First-principles data

We ran HSE on orthorhombic Zn3O2Se (space group Cmc21) and found that its volume is 14.8 Å³ per atom. When rock-salt InTe (-1% biaxial strain in the (111) plane) is calculated with GGA-PBEsol, the volume is 28.9 Å³ per atom. In experiments on unstrained InTe (Fm-3m), the volume is 29.22 Å³/atom (diffraction). When tetragonal LaPtAl3 (space group I4mm) is calculated with r²SCAN, the volume is 20.4 Å³ per atom. We ran GGA-PBE on face-centered tetragonal In and found that its volume is 28.0 Å³ per atom. Measurements on In (I4/mmm) find a volume of 26.14 Å³/atom (diffraction). When orthorhombic FeAlBO4 (space group Pnma) is calculated with r2SCAN+U, the volume is 9.0 Å³ per atom. We ran r²SCAN on SrCa (space group Pm-3m) and found that its volume is 49.7 Å³ per atom. We ran r²SCAN on rhombohedral Mg3Ni6SiB2 (space group R-3m) and found that its volume is 11.6 Å³ per atom. When ε-Ti2N (+0.8% uniaxial strain along [110]) is calculated with CHGNet 0.3.0 (machine-learned potential), the volume is 12.4 Å³ per atom. When unstrained Ti2N (P42/mnm) is measured, the volume is 12.37 Å³/atom (diffraction). We ran PET-OMAD-S (machine-learned potential) on hexagonal Be (space group P63/mmc) and found that its volume is 7.8 Å³ per atom. In the lab, Be (P63/mmc) shows a volume of 8.11 Å³/atom (diffraction). We ran LAK on trigonal SrGaSiH (space group P3m1) and found that its volume is 19.3 Å³ per atom. As measured, it has a volume of 19.00 Å³/atom (diffraction). We ran PBEsol+D3(BJ) on trigonal AuAg2Sb (space group P-3m1) and found that its volume is 18.4 Å³ per atom. When monoclinic RbNaZnO2 (space group C2/c) is calculated with r²SCAN, the volume is 15.7 Å³ per atom. When rhombohedral Sr2CoH6I (space group R3m) is calculated with r2SCAN+rVV10, the volume is 15.3 Å³ per atom. When orthorhombic Rb8LaFe (space group Fmmm) is calculated with r²SCAN, the volume is 72.9 Å³ per atom. When tetragonal RbCdClF2 (space group P4mm) is calculated with HSE, the volume is 23.5 Å³ per atom. We ran PET-OMAD-S (machine-learned potential) on rhombohedral SnPb3Te4 (space group R3m) and found that its volume is 32.9 Å³ per atom. We ran r²SCAN on cubic InBF4 (space group P213) and found that its volume is 16.9 Å³ per atom. As measured, InBF4 (Pnma) has a volume of 16.09 Å³/atom (diffraction). When zinc-blende GaP (space group F-43m) (-3% biaxial strain in the (111) plane) is calculated with MACE-MPA-0 (machine-learned potential), the volume is 20.0 Å³ per atom. Experiment gives unstrained GaP (F-43m) a volume of 20.24 Å³/atom (diffraction). When rock-salt SrSe is calculated with MS2, the volume is 30.7 Å³ per atom. When it is measured, the volume is 30.23 Å³/atom (diffraction). We ran GGA-PBEsol on ZnIn2SnO6 (space group P-6m2) (at 3 GPa) and found that its volume is 12.5 Å³ per atom. When trigonal HfMoSi (space group P3m1) is calculated with GGA-PBEsol, the volume is 17.3 Å³ per atom. When alpha-Ti (space group P63/mmc) (+1.6% biaxial strain in the (0001) plane) is calculated with GGA-PBEsol, the volume is 17.0 Å³ per atom. Experimentally, unstrained Ti (P63/mmc) has a volume of 17.66 Å³/atom (diffraction). We ran GGA-PBEsol on rock-salt TiC (-0.8% biaxial strain in the (001) plane) and found that its volume is 9.8 Å³ per atom. Experimentally, unstrained TiC (Fm-3m) has a volume of 10.13 Å³/atom (diffraction). We ran r²SCAN on orthorhombic Hf4Al12H (space group Cmmm) (no spin) and found that its volume is 16.0 Å³ per atom. When Li2Fe3TeO8 (space group C2/m) is calculated with r2SCAN+U, the volume is 11.2 Å³ per atom. When tetragonal Na2LiAl3P4 (space group P-4m2) is calculated with HSE, the volume is 19.3 Å³ per atom. We ran r²SCAN on orthorhombic VWOs (space group Pnma) and found that its volume is 14.4 Å³ per atom. When hexagonal close-packed Y (at 3 GPa) is calculated with MEAM (force field), the volume is 31.3 Å³ per atom. In experiments on Y (P63/mmc) at ambient pressure, the volume is 33.79 Å³/atom (diffraction). When SrCaSi (space group Pnma) is calculated with r²SCAN, the volume is 30.3 Å³ per atom. In experiments on it, the volume is 30.63 Å³/atom (diffraction). We ran r2SCAN+U on monoclinic CrOF2 (space group Cc) and found that its volume is 10.9 Å³ per atom. We ran r2SCAN+rVV10 on tetragonal PaPo2 (space group P4/nmm) and found that its volume is 33.1 Å³ per atom. When monoclinic Pb2TeO2F4 (space group C2/m) is calculated with r2SCAN+rVV10, the volume is 17.6 Å³ per atom.